DFT results

formula; space group; system; theory; remark; highest-frequency Γ mode without LO–TO splitting [1/cm]; experiment
Cu2AuPSe4; I-42m, no. 121; -; PET-MAD-S 1.6+D3(BJ) (machine-learned potential); without LO-TO splitting; 357; -
ScBiSbInO6; R3, no. 146; -; DFT-r2SCAN; without LO-TO splitting; 692; -
SnSr3Se4; Pmm2, no. 25; -; r2SCAN+rVV10; without LO-TO splitting; 169; -
Pb2ZnRh4Fe; P4/mmm, no. 123; -; DFT-PBEsol; without LO-TO splitting; 203; -
PbCuSr; I4_1md, no. 109; constrained to the SrCuGe lattice; DFT-r2SCAN; without LO-TO splitting; 254; -
Mg3PbSe4; Pmmm; -; DFT-PBEsol; without LO-TO splitting; 251; -
FeAsTe; P2_1/c, no. 14; ε_[010] = -1%, uniaxial; DFT-HSE06; without LO-TO splitting; 352; -
scheelite-type VYO4; -; -1% (100) biaxial strain; DFT-r2SCAN; without LO-TO splitting; 854; unstrained VYO4 (I41/a): highest zone-centre phonon 828 cm⁻¹ (Raman scattering)
Mg2In; P-62m; -; DFT-r2SCAN; without LO-TO splitting; 231; -
In2B2As3Sb; Cm; -; DFT-PBEsol; without LO-TO splitting; 591; -
RbVF4·2H2O; C2/c, no. 15; -; r2SCAN+U; without LO-TO splitting; 3322; -
BeCdZn2S4; R3m; -; DFT-r2SCAN; without LO-TO splitting; 602; -
Ba2ZnCd; P4/mmm; -; DFT-PBEsol; without LO-TO splitting; 99; -
CuNa2P; Cmcm, no. 63; -; DFT-r2SCAN; without LO-TO splitting; 375; -
MoLa2Ba3O9; P-3m1, no. 164; -; DFT-r2SCAN; "has imaginary modes; without LO-TO splitting"; 812; -
Ag2Ba2AsP; P-6m2, no. 187; -; r2SCAN+rVV10; without LO-TO splitting; 203; -
SrPdF6; Fm-3m; +1% biaxial strain in the (001) plane; HSEsol; without LO-TO splitting; 644; -
Ga2O3; R3m; -; DFT-PBEsol; without LO-TO splitting; 700; Ga2O3 (C2/m): highest zone-centre phonon 767 cm⁻¹ (at room temperature, by Raman scattering, on a single crystal)
CuBiHfS4; Imma; -; DFT-r2SCAN; without LO-TO splitting; 342; -
NbY6Se12; R-3, no. 148; -; DFT-PBEsol; without LO-TO splitting; 236; -
TiTe; Pnma; -; PET-OMat-S (machine-learned potential); without LO-TO splitting; 255; -
ZnAl2SnO6; R3; -; DFT-PBEsol; without LO-TO splitting; 682; -
TaBi3O7; C222_1, no. 20; -; DFT-r2SCAN; "has imaginary modes; without LO-TO splitting"; 858; -
MnMgSi; P4/nmm, no. 129; -; DFT-PBEsol; without LO-TO splitting; 383; -